Compound, Space group, System, Method, Remark, Result, experiment
Mo2Au2CoTe5, P21/m, -, "PET-OMat, harmonic, on a structure that the potential relaxed and DFT didn't", -, "frequency of the softest zone-centre optic mode with a machine-learning interatomic potential (negative when imaginary) -2 cm-1; ML-potential frequency of the top Gamma-point phonon excluding the LO shift 291 cm-1; phonon ω_min over cell-doubling q (ML potential, < 0 if imaginary) -39 cm-1; wavenumber of the largest imaginary mode from a machine-learned force field (written as negative, 0 if absent) -39 cm-1; maximum phonon frequency (machine-learning potential) 291 cm-1", -
ZnCd2Mg2Se5, Cm, -, DFT-PBEsol, -, mean distance between the selenium site and the 4 closest atoms 2.573 angstrom, -
alpha-nickel(II) pyrophosphate, -, calculated at 600 K, r2SCAN+U, -, lattice thermal conductivity along the a axis within a single 100 nm grain 2.7 W m⁻¹ K⁻¹; b-axis κ_ph within one 100 nm crystallite 2.3 W m⁻¹ K⁻¹; intragrain lattice thermal conductivity along c for a grain size of 100 nm 2.4 W m⁻¹ K⁻¹, -
barium chromate, Pnma, -, DFT (r2SCAN), -, volume per atom 15.4 Å³ per atom, volume 15.38 Å³/atom (diffraction)
Gd2Si2O7, Pnma, -, hybrid DFT (HSE06), -, computed energy gap 6.87 eV, -
V2NaRb3Cl9, C2/m, -, r2SCAN+U+rVV10, -, computed energy gap 0.16 eV, -
TiNbTa2S8, Pmm2, -, rVV10, -, lowest zone-center optical phonon frequency (negative if imaginary) 20.15 cm-1, -
FeMn3, Immm, -, DFT (r2SCAN), -, reflectivity for light of wavelength 450 nm 56 %; reflectivity for light of wavelength 550 nm 63 %; reflectivity for light of wavelength 633 nm 63 %; reflectivity for light of wavelength 650 nm 63 %, -
Ir3MnLa2Si4, P-4m2, -, DFT (r2SCAN), -, elastic shear modulus 54.9 GPa; Young's modulus E 146 GPa; Poisson coefficient 0.33; theoretical density 9.51 g cm⁻³; bulk modulus of elasticity 147 GPa; universal elastic anisotropy index 0.47, -
La5Na3Cl18, P-6, -, r2SCAN+rVV10, -, energy above the convex hull 9 meV per atom; cohesive energy of the solid 4.55 eV/atom; theoretical density 3.63 g cm⁻³, -
In7AlSb8, F-43m, "Sb 3d core level, reference: antimony, in space group 166", DFT (r2SCAN), -, binding energy relative to the valence band maximum 527.49 eV; core-level shift -0.71 eV; initial-state BE shift -1.06 eV; core-hole screening contribution to the binding energy shift 0.34 eV, -
Cd(NH3)2B6O10N2H6, Fdd2, -, r2SCAN+rVV10, -, 2p orbital population per N atom (occupied states) 4.3; band center ε_2p − E_VBM of occupied N states -5.32 eV; 1s orbital population per H atom (occupied states) 0.5; band center ε_1s − E_VBM of occupied H states -6.40 eV, -
In2Al5P4As3, R3m, -, DFT-PBEsol, -, hole effective mass (harmonic mean over directions) 0.242 m₀, -
AgCu3F6, C2/m, -, hybrid DFT (HSE06), -, computed E_g (one spin channel) 2.39 eV, -
BaTi5O11, P21/c, interstitial Ti, r2SCAN with HSE06 band edges, further charges may be stable, (+4/+3) thermodynamic transition level above the valence band edge 3.37 eV; (+4/+3) thermodynamic transition level below the conduction band edge 0.92 eV; (+3/+1) thermodynamic transition level above the valence band edge 3.69 eV; (+1/0) thermodynamic transition level above the valence band edge 3.76 eV; (+1/0) thermodynamic transition level below the conduction band edge 0.53 eV, -
a-Se61Ge39, -, -, r2SCAN+rVV10, a learned potential made the glass; this method failed its lab check; its conductivities tend to be low, Allen–Feldman thermal conductivity κ_AF at T = 600 K 0.179 W m⁻¹ K⁻¹, -
GaMn6CaGe5, P-6m2, -, DFT (r2SCAN), -, theoretical density 6.52 g cm⁻³, -
amorphous As32Si25Te43, -, -, r2SCAN with HSE06's shift, a learned potential made the glass, index of refraction (n) for 1550 nm light 3.528, -
InAuZr, P63/mmc, -, rSCAN, doubtful: it includes the strain energy of another functional's geometry, formation enthalpy -0.49 eV/atom, -
Cs2KHfOF5, I4mm, -, r2SCAN shifted to the HSE06 gap, -, n_⊥c (λ = 589 nm) 1.55; refractive index at 589 nm for light polarized along c 1.61, -
ordered In0.2Al0.8N, Imm2, "neutral Al-site vacancy (site 1 of 2), simulation box of 50 atoms", r2SCAN+D3(BJ)-ATM, -, net magnetic moment of the simulation cell (spin only) 3 μB; maximum local spin moment 0.543 μB, -
Ti5SbP2, I4/mcm, -, DFT (r2SCAN), -, unscreened plasma frequency 2.26 eV; root mean square (RMS) electron velocity on the Fermi surface 2.70 ×10⁵ m/s; λ × ρ_0 28.0 ×10⁻¹⁶ Ω m²; minimum unscreened plasma frequency 1.93 eV; highest plasma frequency ω_p in any direction 2.81 eV; ρλ product along the best axis 18.2 ×10⁻¹⁶ Ω m², -
RbCrS2O8, P-3, -, r2SCAN+U, -, volume per atom 13.9 Å³ per atom, -
NiCo2RhRu, Cm, -, PET-OMat-S (machine-learned potential), -, volume per atom 12.1 Å³ per atom, -
Mg3Co4Ge, P4/mmm, at 10 GPa, DFT-PBEsol, -, near-E_F spin polarization -48.65 %, -
ordered HfSe1.5S1.5, Pm, -, r2SCAN and r2SCAN+rVV10, signs depend on the cell's orientation, bare electronic contribution to r11 4.12 pm/V; bare electronic contribution to r51 -0.87 pm/V; bare electronic contribution to r13 -0.48 pm/V; bare electronic contribution to r62 0.04 pm/V; bare electronic contribution to r33 -0.66 pm/V; bare electronic contribution to r31 -0.49 pm/V, -
Lu3AlO6, R-3, -, r2SCAN+rVV10, -, volume per atom 12.3 Å³ per atom, -
Pt2Mg3, Immm, -, DFT (r2SCAN), -, ρλ along the worst axis 17.5 ×10⁻¹⁶ Ω m², -
ordered Hf0.5Ti0.5Se2, P2/m, -1% equibiaxial strain in (100), DFT (LDA), -, computed energy gap 0.00 eV, -
I41/a SrWO4(001) on F-43m GaAs(100), -, -, r2SCAN+rVV10 with HSE06 band edges, -, valence band lineup (SrWO4 measured from GaAs) -4.41 eV; conduction band lineup (SrWO4 measured from GaAs) 0.231 eV, -
Zr3PbO4F6, Fm-3m, CB electrons, HSE06 + spin-orbit coupling, -, largest ratio of power factor to scattering time at 300 K 15 ×10¹⁰ W/(m K² s); largest ratio of power factor to scattering time at 600 K 22 ×10¹⁰ W/(m K² s); largest ratio of power factor to scattering time at 900 K 23 ×10¹⁰ W/(m K² s), -
Ti6Sb2S, P-62m, -, DFT (r2SCAN), -, size of the S NMR quadrupolar coupling C_Q 3.25 MHz; highest S NQR frequency 1.62 MHz, -